Benchmark for cotunnite-type BaCl2

Density
- calculated, DFT-PBE: 3.787 g/cm³
- calculated, PBE+D3(BJ): 3.975 g/cm³
- calculated, optB86b-vdW: 4.01 g/cm³
- calculated, DFT-PBEsol: 4.053 g/cm³
- calculated, r2SCAN+rVV10: 3.99 g/cm³
- calculated, r2SCAN0: 3.91 g/cm³
- calculated, DFT-r2SCAN: 3.89 g/cm³
- lab: 3.9 g/cm³ (given as relative density)
- lab: 3.856 g/cm³ (listed as specific gravity)

Heat capacity at 300 K
- calculated, DFT-PBEsol: 75.69 J/(K mol BaCl2)
- lab: 75.3 J/(mol K) (heat capacity, C23, 298 K)
- lab: 75.1 J/(mol K) (heat capacity, 298.15 K)
- lab: 75.14 J/(mol K) (heat capacity)
- lab: 75.09 J/(mol K) (heat capacity, 298.15 K, evaluated compilation)

Cohesive energy
- calculated, DFT-r2SCAN: 4.49 eV/atom
- calculated, diffusion Monte Carlo on cohesion (with LDA's fixed nodes): 4.52 eV/atom
- calculated, r2SCAN+rVV10: 4.65 eV/atom
- lab: 305.5 kcal/mol, or 4.416 eV per atom
- lab: 312 kcal/mol, or 4.51 eV per atom
- lab: 4.42 eV per atom (heats of formation)